Calculated properties

formula  symmetry  case  method  remark  result  measured
Ni2HfO4  P41  -  r²SCAN+U  -  computed minimum direct band gap 2.84 eV  -
tetragonal KNaLaNbO5  P4/nmm  F-on-O substitution (F(O)), Wyckoff 8j, x = 0.02, y = 0.02, z = 0.68  r²SCAN with HSE06 band edges  further charges may be stable  spectral width of the emission at T = 300 K (h⁺ capture, initial q = 0) 0.75 eV  -
NaCl-type RbI  -  -  vdW-DF-cx  without LO-TO splitting  ω_max(Γ) 76 cm^-1  RbI (Fm-3m): highest zone-centre phonon = 76 cm⁻¹ (film, far-infrared transmission)
K3UPu2S6  C2/m  -  r²SCAN+rVV10  -  per-atom electron population of the occupied K(3p) states 6.0; VBM-referenced center of mass of the occupied K 3p partial DOS -14.81 eV; per-atom electron population of the occupied U(6d) states 2.1; per-atom electron population of the occupied U(5f) states 3.0; VBM-referenced center of mass of the occupied U 5f partial DOS -0.60 eV; per-atom electron population of the occupied Pu(6d) states 2.0  -
tetragonal Sr2Pd3ZnAs4  P-4m2  -  r2SCAN meta-GGA  -  mean Bader atomic volume of strontium 18.4 Å³; mean Bader atomic volume of palladium 20.3 Å³; mean Bader atomic volume of zinc 15.2 Å³; mean Bader atomic volume of arsenic 22.1 Å³  -
monoclinic BaSb2S4  P2_1/c  -  r²SCAN+rVV10 and r²SCAN  -  conduction-band Fröhlich electron–phonon coupling constant 2.15; polaron binding energy for electrons 54 meV; m*_pol (electron) 1.3 mₑ; mean energy of the longitudinal polar phonons 24 meV  -
monoclinic Ba6Sc2Al4O15  P2/c  -  r2SCAN meta-GGA  -  bulk modulus B 107 GPa  -
TiNiGe  Pnma  -  r2SCAN meta-GGA  -  mean Bader atomic volume of titanium 10.3 Å³; mean Bader atomic volume of nickel 13.2 Å³; mean Bader atomic volume of germanium 17.6 Å³  -
rhombohedral Li3EuMnN3  R-3  -  HSE06 hybrid DFT  -  computed E_g 1.15 eV  -
monoclinic Nb2CoP  P2_1/m  -  r2SCAN meta-GGA  -  N(E_F) 0.53 per eV per atom  -
orthorhombic ScHf2Fe  Cmcm  -  r²SCAN+SOC  -  hafnium orbital moment m_orb for S ∥ a -0.010 μB; iron orbital moment m_orb for S ∥ a 0.035 μB  -
Fe5B2  Cmmm  u: 5.6, double counting: fixed, bands: pbesol, kelvin: 600  PBEsol+DMFT at 600 K with U = 5.6 eV and a fixed double counting, paramagnetic  -  DMFT spectral gap in the paramagnetic state 0.0 eV; largest long-lived local moment of the paramagnet along a single axis from dynamical mean-field theory 1.94 μB; max. local √⟨m_z²⟩ (DMFT) 2.43 μB  -